DFT results

Q: What does r2SCAN give for La2Hf2O5S2 (I4/mmm) (temp. 600 K)?
A: The median speed (heat carriers along the best direction) is 2.2 km/s and the median lifetime (heat carriers along the best direction) is 7.8 ps.

Task: estimate the r2SCAN result for BaCaAg17 (R3m).
Answer: mean Bader basin volume (Ba) 25.8 Å³, mean Bader basin volume (Ca) 15.8 Å³ and mean Bader basin volume (Ag) 20.0 Å³

Q: What does PBEsol give for Nb4N5 (I4/m)?
A: The density of states within about 0.4 eV of the Fermi level is 0.238 states/eV per atom.

Task: estimate the r2SCAN result for Ti2Pd3Au (P4mm) (remark: metallic, and in good metals electrons carry most of the heat).
Answer: bulk over shear modulus 3.16, longitudinal sound speed 4.84 km/s, transverse sound speed 2.28 km/s, mean sound speed 2.57 km/s, Debye temperature 306 K and minimum lattice thermal conductivity 0.84 W/(m K)

Q: What does r2SCAN give for Ta4WMo3 (Pmmm) (remark: metallic, and in good metals electrons carry most of the heat)?
A: The bulk over shear modulus is 3.14, the longitudinal sound speed is 4.83 km/s, the transverse sound speed is 2.28 km/s, the mean sound speed is 2.57 km/s, the Debye temperature is 300 K and the minimum lattice thermal conductivity is 0.80 W/(m K).

Task: estimate the r2SCAN+rVV10 result for ZnTlSb (Pnma).
Answer: field gradient Vzz (Zn) 2.66 ×10²¹ V/m², field gradient's asymmetry (Zn) 0.20, quadrupole coupling size (Zn) 7.86 MHz, highest NQR line (Zn) 2.34 MHz, field gradient Vzz (Tl) -6.16 ×10²¹ V/m² and field gradient's asymmetry (Tl) 0.94

Task: estimate the PET-OMat-S (machine-learned potential) result for InGa3P3Sb (P3m1) ((11-20) plane strained biaxially by +1.6%, remaining dimensions unchanged).
Answer: lowest optical phonon at the zone centre (negative if imaginary) 40.58 cm⁻¹

Q: What does r2SCAN+rVV10 with HSE06 band edges give for Cl vacancy in ScOCl (Pmmn) (remark: further charges may be stable)?
A: The unpaired electrons (charge +1) is 0.00 and the unpaired electrons (charge 0) is 1.

Task: estimate the r2SCAN result for La3CuO6 (P2/m) (temp. 300 K).
Answer: lattice thermal conductivity 6.0 W/(m K), isotopically pure lattice thermal conductivity 6.0 W/(m K), lattice thermal conductivity in 100 nm grains 4.0 W/(m K), lattice thermal diffusivity 2.6 mm²/s, isochoric heat capacity 2.31 MJ/(m³ K) and heat capacity weighted anharmonic linewidth percent of frequency 2.2

Q: What does r2SCAN+rVV10 give for 2H-tungsten disulphide?
A: The mean on site force constant (W) is 446 N/m and the mean on site force constant (S) is 228 N/m.

In experiments on SrGa2S4 (orthorhombic, Fddd), the band gap is 4.4 eV.
Task: estimate the r2SCAN result for strontium gallium sulfide (SrGa2S4) (Cccm).
Answer: r2SCAN gap without the coupling 3.14 eV

Task: estimate the r2SCAN result for ScZrGa3 (Cmcm).
Answer: plasma frequency 4.18 eV, rms Fermi velocity 5.17 ×10⁵ m/s, resistivity times mean free path 15.3 ×10⁻¹⁶ Ω m², lowest plasma frequency 2.79 eV, highest plasma frequency 5.77 eV and resistivity times mean free path along best axis 8.48 ×10⁻¹⁶ Ω m²

Task: estimate the PBEsol result for ScRh2NiB (P4/mmm).
Answer: elastic constant C33 368.0 GPa, elastic constant C44 67.06 GPa, Poisson's ratio (Hill average) 0.299, longitudinal speed of sound in a polycrystal 6.344 km/s, transverse speed of sound in a polycrystal 3.394 km/s and elastic Debye temperature 482.7 K

Q: What does r2SCAN+rVV10 with HSE06 band edges give for As_Te in dipotassium tritelluride (K2Te3) (Pnma) (Wyck. 4c, x/a = 0.38, y/b = 0.25, z/c = 0.19) (remark: further charges may be stable)?
A: The zero phonon line (hole capture at charge -1) is 0.93 eV, the relaxation energy (hole capture at charge -1) is 0.25 eV, the mean phonon energy (hole capture at charge -1) is 15 meV, the lower bound on the Huang Rhys factor (hole capture at charge -1) is 16.3, the classical barrier to nonradiative capture (hole capture at charge -1) is 0.47 eV and the emission peak if radiative (hole capture at charge -1) is 0.68 eV.

Q: What does r2SCAN give for Ag2BiAlS4 (Pmn2_1)?
A: The hole mass (along b) is 0.71 m_e, the hole mass (along a) is 0.82 m_e and the hole mass (along c) is 1.8 m_e.

Q: What does r2SCAN give for beta-lead(IV) oxide?
A: The interband ε2 (3 eV) is 2.5 and the interband ε2 (5 eV) is 5.2.

Q: What does r2SCAN with HSE06 band edges give for H_i in Sr2B5O9(OH)·H2O (P1)?
A: The transition level above valence band (+1/-1) is 4.01 eV and the transition level below conduction band (+1/-1) is 2.94 eV.

Q: What does r2SCAN give for RhPt5 (C2/m)?
A: The volume is 15 Å³/atom.

Q: What does r2SCAN give for Ca3Pd4Si4 (I-43m)?
A: The absorption of a small sphere in water (400 to 700 nm) is 23 μm²/μm³ and the absorption of a small sphere in water (700 to 1350 nm) is 7.0 μm²/μm³.

Task: estimate the r2SCAN result for Co8In (I4/mmm).
Answer: site moments (In) -0.05 μB

Q: What does r2SCAN+rVV10 give for Rb2AgNbS4 (Fddd)?
A: The bulk modulus is 20 GPa.

Task: estimate the SevenNet-0 (machine-learned potential) result for Nb5W4Co (P4/mmm) (remark: not the ground state).
Answer: volume 17 Å³/atom

Q: What does r2SCAN give for CaNiRuGa2 (I-4m2)?
A: The volume is 17 Å³/atom.

Task: estimate the r2SCAN+rVV10 result for a BaPd(010)/AlN(10-10) stack.
Answer: shortest distance across 2.75 Å and interface dipole -2.08 eV

Experimentally, Ho5Ni2Sb (I4/mcm) has a volume of 23.85 Å³/atom (diffraction).
Task: estimate the r2SCAN result for Ho5Ni2Sb (I4/mcm).
Answer: volume 24 Å³/atom

Task: estimate the r2SCAN result for Ni5Pt6Ga (Immm).
Answer: states at the Fermi level 0.88 per eV per atom

Task: estimate the r2SCAN+U and HSE06 result for SrBi3Fe3TiO12 (R3).
Answer: strongest infrared line 249 cm-1, strongest infrared line's intensity 5224 km/mol, total infrared intensity 25487 km/mol and highest polar longitudinal frequency 766 cm-1

Task: estimate the r2SCAN result for Zr2Ag3Al2 (Cmmm).
Answer: formation energy -0.2 eV/atom

Q: What does r2SCAN give for NaCu3Se2 (P-3m1)?
A: The density is 4.561 g/cm³, the mean distance to the nearest neighbour is 2.452 Å, the lattice constant a is 5.053 Å and the mean distance from the Na site to its 6 nearest neighbours is 3.183 Å.

Task: estimate the r2SCAN result for Rh2PdSn4 (R-3m).
Answer: absorption of a small sphere in water (400 to 700 nm) 15 μm²/μm³ and absorption of a small sphere in water (700 to 1350 nm) 6.8 μm²/μm³

Q: What does r2SCAN+rVV10 give for Cs6AuH2Br3 (C2/m)?
A: The field gradient Vzz (H) is -0.012 ×10²¹ V/m², the field gradient's asymmetry (H) is 0.79, the quadrupole coupling size (H) is 0.0009 MHz and the highest NQR line (H) is 0.0008 MHz.

Task: estimate the r2SCAN+rVV10 result for the CrTi2Se6(20-1) surface (C2/m) (3 Se termination above CrTi2).
Answer: cleavage energy 20.5 meV/Å² and tensile surface stress averaged over directions 0.3 N/m